Calculated properties

Within PET-OMat-S (machine-learned potential), orthorhombic CdHg3Se2Te2 (space group No. 35) (remark: without LO-TO splitting) is found to have a maximum zone-center phonon frequency (no LO-TO splitting) of 156 cm⁻¹.
monoclinic Ba3IrO6 (space group No. 12) was studied in PBEsol+U (remark: without LO-TO splitting), where its maximum zone-center phonon frequency (no LO-TO splitting) equals 710 cm⁻¹.
InB4NAs4 (space group R3m) was studied in PET-MAD-S 1.6 (machine-learned potential) (remark: without LO-TO splitting), where its maximum zone-center phonon frequency (no LO-TO splitting) equals 919 cm⁻¹.
orthorhombic Lu4Se3S3 (space group No. 26) was studied in PBEsol (remark: without LO-TO splitting), where its maximum zone-center phonon frequency (no LO-TO splitting) equals 311 cm⁻¹.
trigonal HfTi2S6 (space group No. 162) (-1.5% biaxial strain in the (0001) plane, other dimensions held) was studied in r²SCAN+D3(BJ) (remark: without LO-TO splitting), where its maximum zone-center phonon frequency (no LO-TO splitting) equals 371 cm⁻¹.
orthorhombic Sc3As2S (space group No. 71) was studied in PBEsol (remark: without LO-TO splitting), where its maximum zone-center phonon frequency (no LO-TO splitting) equals 291 cm⁻¹.
BeSnSb2 (space group I-42d) was studied in r²SCAN+rVV10 (remark: without LO-TO splitting), where its maximum zone-center phonon frequency (no LO-TO splitting) equals 492 cm⁻¹.
Au4Cu (space group I4/mmm) was studied in EAM (force field) (remark: without LO-TO splitting), where its maximum zone-center phonon frequency (no LO-TO splitting) equals 178 cm⁻¹.
tetragonal NaBaCdSb (space group No. 129) was studied in PBEsol (remark: without LO-TO splitting), where its maximum zone-center phonon frequency (no LO-TO splitting) equals 142 cm⁻¹.
Within PBEsol, InVO2 (space group R-3m) (+3% shear strain between [0001] and [1-100]) (remark: without LO-TO splitting) is found to have a maximum zone-center phonon frequency (no LO-TO splitting) of 486 cm⁻¹.
monoclinic NbWRu2Ni4Si10 (space group No. 5) was studied in MACE-MPA-0 (machine-learned potential) (remark: without LO-TO splitting), where its maximum zone-center phonon frequency (no LO-TO splitting) equals 347 cm⁻¹.
Within AM05, monoclinic Pb3SnTe4 (space group No. 12) (remark: without LO-TO splitting) is found to have a maximum zone-center phonon frequency (no LO-TO splitting) of 107 cm⁻¹. Measurements on Sn0.25Pb0.75Te (alloy, Fm-3m) find a highest zone-centre phonon of 35.7 cm⁻¹ (film, 300 K, infrared reflectivity).